Q: What does SCAN give for Zn (space group Fm-3m)?
A: The V/N is 13.9 Å3/atom.
As measured, Zn (P63/mmc) has a volume of 15.21 Å³/atom (diffraction).

Q: What does DFT-r2SCAN give for the (201) face of La₂O₂(O₂) (space group C2/m) (outermost layer O, subsurface La)?
A: The E_surf is 0.83 J/m^2.